## Hf2TlS [P-6m2]
linear response in PBEsol results
electron-phonon coupling λ: 0.36

## ZrTi2S6 [C2/m]
HSE06 results
calculated least direct gap: 1.31 eV

## Au3TlBi2 [P-6m2]
r2SCAN results
formation energy: 0.1 eV per atom

## CH3NH3SnI3 [R3m]
r2SCAN results
density: 3.46 g/cm³
energy above competing phases: 39 meV/atom
cohesive energy: 3.18 eV/atom

## ordered MgTe0.5Se0.5 [Cm]
PBEsol results
formation energy: -1.0 eV per atom

## TaNbN [P3m1]
rVV10 results
volume: 14 Å³ per atom

## K2Ti2O5 [Fddd]
r2SCAN+U results
density: 2.86 g/cm³

## YRu2SiC [Cmcm]
r2SCAN results
formation energy: -0.7 eV per atom

## CrSeBr [P42/mmc]
r2SCAN results
volume: 24 Å³ per atom

## rocksalt BaSe, under uniaxial strain of -3% in the [111] direction
PBEsol results
energy relative to the unstrained cell: 4.097 meV/atom
uniaxial stress, positive in tension: -1.150 GPa

## Sc2Ta4O2Se11 [P-1]
r2SCAN+rVV10 results
calculated least direct gap: 0.75 eV

## ordered Na0.5Li1.5CO3 [C2/m]
r2SCAN results
remark: doubtful: it includes the strain energy of another functional's geometry
formation energy: -1.9 eV per atom

## Ti2CO [R-3m]
r2SCAN results
density: 5.14 g/cm³
cohesive energy: 6.91 eV/atom
states at Fermi level: 0.411 per eV per atom

## PtS [P42/mmc], at 3 GPa
PW91+SOC results
calculated smallest direct gap: 0.523 eV
lab value: PtS (P42/mmc) at ambient pressure: optical gap = 0.8 eV (300 K, direct)

## BiClF2 [Cm]
a switching path results
ideal switching field: 21.4 MV/cm

## GeIr2Se2S [P21]
r2SCAN+rVV10 results
Debye mean of the sound speeds: 3.53 km/s
highest sound speed in any direction: 5.93 km/s
lowest sound speed in any direction: 2.88 km/s
acoustic impedance of a polycrystal: 57.6 MRayl
least lattice thermal conductivity at 300 K by Cahill's model: 0.89 W/(m K)

## ZrGe3O8 [C222], -3% isotropic strain within the (100) plane
GLLB-SC results
calculated band gap: 4.9 eV

## NaBiO3 [Pnma]
r2SCAN results
net magnetic moment: 0.0 μB per atom

## TiNb3C4 [Pm-3m]
PBEsol results
density of states within about 0.4 eV of the Fermi level: 0.336 states/eV per atom
highest zone-centre vibration of the computed cell: 616.1 cm⁻¹

## black As
r2SCAN+rVV10 results
remark: doubtful: it relaxed to a cell whose proportions differ from the given one's by over 8%
calculated band gap: 0.0 eV
lab value: band gap = 0.29 eV (quoted from a scanning tunnelling study)

## ordered MnAs0.5P0.5 [Pmmn]
r2SCAN results
density: 5.64 g/cm³
energy above competing phases: 10 meV/atom
cohesive energy: 3.67 eV/atom
states at Fermi level: 0.45 per eV per atom

## FeO [P42/mmc], double counting: following, kelvin: 600
PBEsol+DMFT at 600 K results
magnetic ions' share of the states at the poorer edge of the gap by DMFT, taken as 0 if there is no gap or a wide band sets it: 89 %

## InAl2N2P [P3m1], neutral nitrogen vacancy (next to 3 Al and 1 In), 24-atom supercell
r2SCAN results
mean outward shift of the defect site's first shell of neighbours: 0.070 Å
largest shift of a host atom: 0.362 Å

## AlBP2 [P-4m2], (110)-plane biaxial strain: -2.25%, cell clamped out of plane
LDA results
lowest optical phonon at the zone centre (negative if imaginary): 175.2 cm⁻¹

## rock-salt LaS [Fm-3m]
PBEsol results
electron-phonon coupling constant λ: 0.349
electrons' mean free path at 300 K: 8.058 nm

## BaGa2Te4 [I422]
HSE06 results
calculated band gap: 1.2 eV

## Heusler ScNi2Sn [Fm-3m]
LDA results
bulk modulus: 158 GPa

## Rb2NaMnO4 [P21/m]
a search for the first decomposition (r2SCAN+U), in part estimated by learned potentials results
energy to give off O2: 5.27 eV per molecule
mass that the first step gives off as O2: 3.8 %

## K3Nb(O2)4 [I-42m]
HSE06 results
calculated least direct gap: 4.79 eV

## PbLu2Te4 [C2/m]
r2SCAN+rVV10 results
net magnetic moment: 0.0 μB per atom

## Zr(OH)2S [P4mm]
r2SCAN+rVV10 results
net magnetic moment: 0.0 μB per atom

## SrCu2S2 [I4/mmm]
HSEsol results
calculated band gap: 2.0 eV